Computed values

According to r²SCAN+rVV10 and r²SCAN, CH3Cl3Te in P21/c has an electron Frohlich coupling of 3.68, an electron polaron binding of 104 meV, an electron polaron mass of 3.1 m_e, a hole Frohlich coupling of 6.08 and a mean longitudinal polar phonon of 27 meV.

According to r2SCAN, Y2LaS4 in Cmcm has an elastic constant (C11) of 148 GPa, an elastic constant (C12) of 58.6 GPa, an elastic constant (C13) of 47.6 GPa, an elastic constant (C22) of 117 GPa, an elastic constant (C23) of 57.1 GPa and an elastic constant (C33) of 117 GPa.

At the r2SCAN level, BaCa6O17P4 in R-3m shows a static permittivity of 11.

According to r2SCAN, the (011) face of SnNiTe in Pmn21 (outermost layer a half-occupied layer of Te, subsurface Sn) has a work function of 4.4 eV.

According to r2SCAN, the (001) face of Co4ThLaB4 in P4/mmm (no spin) has a surface energy of 1.6 J/m².

According to PBEsol, pyrochlore V2Lu2O7 (-2.4% uniaxial strain along [110]) has a lowest optical phonon at the zone centre (negative if imaginary) of -323.6 cm⁻¹.

According to r2SCAN, Sn2Al3PdSc3 in P-62m has a colour CIELAB (L*) of 76, a colour CIELAB (a*) of 2, a colour CIELAB (b*) of 4 and a colour CIELAB (C*) of 5.

According to r2SCAN, Al3RuNb12 in Pmmm has a volume of 17 Å³ per atom.

At the r²SCAN+rVV10 level, a tetragonal CuAl2 (101)/tetragonal CuGaS2 (101) stack shows a shortest distance across of 2.28 Å and an interface dipole of 0.15 eV.

According to r2SCAN, lanthanum copper oxyselenide (LaCuOSe) in P4/nmm has a gap slope with pressure of -9.5 meV/GPa, a calculated gap slope with log volume of 0.76 eV, a calculated least direct gap slope with log volume of 0.76 eV and a hydrostatic bulk modulus of 80.5 GPa.

At the r²SCAN+rVV10 level, In2Mg2Se4S in P-3m1 shows a vibrational free energy (50 K) of 28 meV/atom, a vibrational free energy (100 K) of 23 meV/atom, a vibrational free energy (200 K) of 2 meV/atom, a vibrational free energy (298 K) of -31 meV/atom, a vibrational free energy (600 K) of -174 meV/atom and a vibrational free energy (1000 K) of -424 meV/atom.

According to r2SCAN, manganese(II) telluride (MnTe) in F-43m has a shear modulus of 12 GPa and a Young's modulus of 33 GPa. When MnTe (F-43m) is measured, the Young's modulus is 34 GPa (film, nanoindentation on the).

At the LDA level, CoW2Mo in Ama2 (remark: doubtful) shows an energy of formation of 0.1 eV per atom.

According to HSE06, the point defect I_Te in barium telluride (BaTe) in P63/mmc has a transition level above valence band (+1/0) of 1.95 eV and a transition level below conduction band (+1/0) of 0.06 eV.

At the r²SCAN+rVV10 level, a tetragonal TaMoN (001)/tetragonal BaNb7O9 (001) stack shows a work of separation of 2.36 J/m², a shortest distance across of 2.24 Å and a contact potential of -0.41 eV.

According to r²SCAN with HSE06 band edges, interstitial S in Cu3PS4 in Pmn21 (remark: further charges may be stable) has a unpaired electrons (charge 0) of 0.00 and a unpaired electrons (charge -1) of 1.

According to r2SCAN, a neutral O vacancy in BiCuOTe in P4/nmm (O-rich) has a defect formation energy of 3.3 eV.

At the MS1 level, Ta2WMoP4 in Amm2 shows a density of states within about 0.2 eV of the Fermi level of 0.362 states/eV per atom.

According to r²SCAN+SOC, electrons in monoclinic Y2O3 in C2/m has a Seebeck coefficient at 600 K (doping 1e+18 per cm³) of -628 μV/K, a Seebeck coefficient at 600 K (doping 1e+19 per cm³) of -430 μV/K, a Seebeck coefficient at 600 K (doping 1e+20 per cm³) of -241 μV/K and a Seebeck coefficient at 600 K (doping 1e+21 per cm³) of -97 μV/K.

At the r2SCAN level, SrPd4Al8 in I4/mmm shows a states at the Fermi level per eV per atom of its element (Sr 4d) of 0.40, a states at the Fermi level per eV per atom of its element (Pd 4d) of 0.16 and a states at the Fermi level per eV per atom of its element (Al 3p) of 0.21.

At the r2SCAN level, V2HfBaO8 in P-3m1 (remark: without LO-TO splitting) shows a top optical phonon of 989 cm⁻¹.

At the r²SCAN+rVV10 level, a hexagonal NbN (10-10)/B1 LiH (100) stack (remark: this method failed a lab check: work of separation) shows a work of separation of 1.31 J/m².

At the r²SCAN+D3(BJ)-ATM level, calcium nitride (Ca3N2) in P-3m1 shows an energy of formation of -0.9 eV per atom. In the lab, Ca3N2 (Ia-3) shows a formation enthalpy of -105 kcal/mol (298 K).

At the r2SCAN level, Fe3Sr2O3S2 in Pbam (at 300 K) shows a median free path (heat carriers) of 4.7 nm, a median speed (heat carriers) of 2.6 km/s and a median lifetime (heat carriers) of 1.6 ps.